Calculated properties

We ran hybrid DFT (HSE06) on chalcopyrite silver aluminium selenide and found that its calculated band-gap energy is 2.34 eV. As measured, it has a band gap of 2.55 eV.

When tetragonal BaLiHS [P4/nmm] is calculated with DFT (r2SCAN), the theoretical density is 3.72 g cm⁻³ and the cohesive energy per atom is 3.65 eV per atom.

We ran DFT (PBE) on a cubic Th₃Ce(221) slab [Pm3̄m] and found that its vacuum work function is 3.23 eV.

When Cu2O3 [Fdd2] is calculated with r²SCAN+rVV10, the compression modulus is 129 GPa.

When orthorhombic iron(III) oxide (Fe₂O₃) [Pnma] is calculated with DFT (PBE), the magnetic moment per atom is 0.00 Bohr magnetons per atom. Measurements on Fe2O3 (γ) find a saturation moment per atom of 0.46 μB.

We ran DFT (PBE) on NbBeSi [P-6m2] and found that its theoretical density is 5.52 g cm⁻³, its decomposition energy (negative if stable) is 47 meV/atom, its cohesive energy per atom is 5.51 eV per atom and its density of states at the Fermi level is 0.35 per eV per atom.

We ran DFT (r2SCAN) on GaPO4 [I-4] (remark: without LO-TO splitting) and found that its top zone-centre optical mode is 1063 cm^-1.

When rhombohedral Zn₅Li₆Si₂ [R3m] is calculated with r²SCAN+rVV10, the formation energy from the elements is -0.25 eV per atom.

When monoclinic Hf₅Se₂S₁₃ [P2₁/m] is calculated with a calculation of effective masses (r²SCAN on HSE06+D3's structure, without spin-orbit coupling), the average effective mass of holes is 0.78 m_e, the electron effective mass for density of states calculations is 0.95 m_e, the electron effective mass in the lightest direction is 0.14 m_e, the maximum directional electron effective mass is 2.15 m_e, the interband spacing to the next-higher band at the electron band edge is 0.10 eV and the DOS effective mass m_d* for holes is 1.57 m_e.

We ran DFT (r2SCAN) on SrHgSi [Imma] and found that its mean atomic volume is 25.8 Å³ per atom.

We ran HSE06+D3 on I-copper tungsten sulfide and found that its mean atomic volume is 20.1 Å³ per atom.

We ran optB88-vdW on BN [P-6m2] (-1.5% biaxial strain in the (0001) plane) and found that its strain energy per atom is 14.30 meV/atom and its avg. in-plane stress (+ = tension) is -17.42 GPa.